Simulation summary

## K2NiF4-type Sr$_2$MnO$_4$
PBEsol results
remark: not the ground state
lowest zone-center optical phonon frequency (negative if imaginary): 128.3 cm-1

## BaBeAsH [No. 156]
PBEsol results
ε$_∞$ (isotropic average): 9.761
zero-frequency electronic refractive index (directional average): 3.124

## Si2ON2 [Cmc21], B on O's site
r2SCAN with HSE06 band edges results
remark: further charges may be stable
zero-phonon line for electron capture in charge state +1: 4.20 eV
avg. phonon energy (e⁻ capture at q = +1): 77 meV
emission FWHM at 300 K for electron capture in charge state +1: 0.89 eV

## Ba6AlSb2 [P-62m]
r2SCAN+rVV10 results
volume scaling exponent of the magnetic moment: 3.68
bulk modulus B: 22.0 GPa

## Sn(HF2)F3 [C2/c]
r2SCAN + SOC results
spin-splitting energy ΔE (VB): 0.00 meV
valence-band linear Rashba/Dresselhaus spin-splitting coefficient: 0.00 eV Å
spin splitting of the conduction band: 0.00 meV
conduction band spin splitting parameter α$_c$: 0.00 eV Å

## Co2Ni6Cu3 [R-3m]
r2SCAN results
magnetic moment per atom: 0.66 μB per atom

## K$_3$Ba$_2$NpO$_6$ [No. 12]
r2SCAN+U results
V/N: 19.2 Å3/atom

## Sc$_8$Sb [No. 139]
r2SCAN results
plasma frequency: 1.87 eV
√⟨v_F²⟩: 1.67 ×10⁵ m/s
ρλ: 25.3 ×10⁻¹⁶ Ω m²
minimum plasma frequency: 1.75 eV
maximum plasma frequency: 2.09 eV
electrical resistivity times electron mean free path (ρ·λ) for transport along the best axis: 20.1 ×10⁻¹⁶ Ω m²

## KCuInGaTe4 [I-4]
HSE06 results
remark: doubtful: it relaxed to a cell whose proportions differ from the given one's by over 8%
formation energy from the elements: -0.51 eV/atom

## Mg$_2$Sc$_6$O [No. 225]
HSE06 results
DOS within ~0.2 eV of E$_F$: 0.705 states/eV per atom

## KRhO2 [P63/mmc]
r2SCAN results
electric field gradient (EFG) V$_{zz}$ at oxygen nuclei: -5.42 ×10²¹ V/m²
EFG asymmetry (O): 0.00
O quadrupolar coupling constant C$_Q$ (absolute value): 3.36 MHz
highest-frequency O NQR line: 1.01 MHz

## Rb2Bi2(SeO3)3F2 [Cm], F migration by the vacancy mechanism, charge: -1, path: the easiest
HSE06 on a learned potential's paths results
activation barrier for hopping: 0.48 eV

## Be$_3$PbS$_3$Se [No. 156]
r2SCAN results
conduction-band effective mass: 1.10 m_e

## Hf$_2$CoNi$_6$ [No. 12]
r2SCAN + SOC results
MAE/V: 0.18 MJ/m³
MAE: 0.12 meV per magnetic atom
anisotropy field B$_a$: 1.9 T
κ (magnetic hardness): 2.03
BH_max limit: 11 kJ/m³
spin-only magnetisation: 0.23 T

## RbInThBr$_6$ [No. 163]
r2SCAN+rVV10 results
hole effective mass m$_h$* in the (001) plane: 23 m_e

## chalcopyrite ZnSnP$_2$ [No. 122]
PBE+D3 results
formation energy from the elements: -0.17 eV/atom
lab value: formation enthalpy -86.6 kJ/mol

## BF3 [P21/c]
r2SCAN+rVV10 results
rate of change of the band gap with pressure: 140 meV/GPa
calculated slope of E$_g$ versus the natural logarithm of volume: -1.52 eV
calculated slope of the minimum direct gap vs. ln(V/V$_0$): -2.03 eV
bulk modulus B: 10.9 GPa

## non-crystalline W-Ni (20 at.% Ni, balance W)
r2SCAN results
remark: a learned potential made the glass; some cells are partly ordered; not converged
absolute thermoelectric power at 300 K: 1.4 uV/K

## KPb$_2$(CO$_3$)$_2$F [No. 194]
r2SCAN+rVV10 results
calculated direct band gap: 3.81 eV
calculated E$_{gap}$ with SO coupling: 3.36 eV
lab value: band gap 3.9 eV (UV-vis absorption edge)

## Na3AlF6 [P21/c]
r2SCAN results
remark: without LO-TO splitting
top zone-centre optical mode: 627 cm-1
lab value: highest zone-centre phonon 608 cm⁻¹ (powder, 295 K, ATR infrared)

## Ge$_7$Si$_3$ [No. 160], (11-20)-plane biaxial strain: +2.4%
MACE-MPA-0 (machine-learned potential) results
remark: without LO-TO splitting
top zone-centre optical mode: 359 cm-1

## Mg$_3$CdTe$_4$ [No. 115], (100)-oriented surface, Mg$_2$Te$_2$-terminated, with MgCdTe$_2$ beneath, from the bulk band edges
HSE06 results
surface ionisation energy: 6.14 eV

## MgTi$_2$N$_3$ [No. 71], double counting: following, bands: r2scan, kelvin: 600, wavelength: 633
r2SCAN+DMFT at 600 K with no U on the anions results
calculated paramagnetic-state gap in the dynamical mean-field theory calculation of optical properties: 0.0 eV
DMFT-calculated reflectivity R at λ = 633 nm: 15 %
α$_{DMFT}$(λ = 633 nm): 13.8 per μm
ratio of DMFT to DFT optical spectral weight up to 0.5 eV: 90 %
DMFT solar absorptance of a flat metal surface: 58 %
T$_{vis}$ of a 10 nm metal film from DMFT: 73 %

## Rb$_2$PtCd [No. 63], (311)-oriented surface
r2SCAN results
γ$_{surf}$: 0.30 J m⁻²

## HP-LaPtSn
r2SCAN results
ρ(300 K): 56.0 micro-ohm cm

## FeNiIr [No. 44]
r2SCAN results
formation energy from the elements: -0.03 eV/atom

## Cu$_5$MnBr$_{12}$ [No. 12]
r2SCAN+U+rVV10 results
V/N: 25.2 Å3/atom

## LaRhN$_3$ [No. 65]
r2SCAN results
electric field gradient (EFG) V$_{zz}$ at lanthanum nuclei: 8.10 ×10²¹ V/m²
EFG asymmetry (La): 0.23
La quadrupolar coupling constant C$_Q$ (absolute value): 40.4 MHz
highest-frequency La NQR line: 8.60 MHz
electric field gradient (EFG) V$_{zz}$ at rhodium nuclei: 3.16 ×10²¹ V/m²
EFG asymmetry (Rh): 0.07

## C$_{10}$H$_{16}$N$_2$O$_9$S$_3$ [No. 2]
r2SCAN+rVV10 results
density-of-states mass of conduction electrons: 11 m_e
conduction-band effective DOS at 300 K: 8.8e+20 cm^-3
ΔE to next CB: 0.00 eV
hole density-of-states effective mass: 21 m_e
300 K effective density of valence-band states N$_V$: 2.5e+21 cm^-3
energy separation between the two highest valence bands: 0.00 eV

## BaRh$_2$(P$_2$O$_7$)$_2$ [No. 2]
r2SCAN results
bulk-to-shear modulus ratio: 1.24
speed of sound (longitudinal): 5.72 km/s
transverse sound velocity: 3.57 km/s
v$_m$: 3.93 km/s
θ$_D$: 495 K
minimum lattice thermal conductivity: 1.3 W m-1 K-1

## SnV$_3$O$_8$ [No. 8]
HSE06 results
largest absolute integrated magnetization in any V atomic sphere: 0.87 μB

## HfRhZn$_3$ [No. 11]
r2SCAN results
real part of the relative permittivity at 633 nm: -0.79
imaginary part of the relative permittivity at 633 nm: 25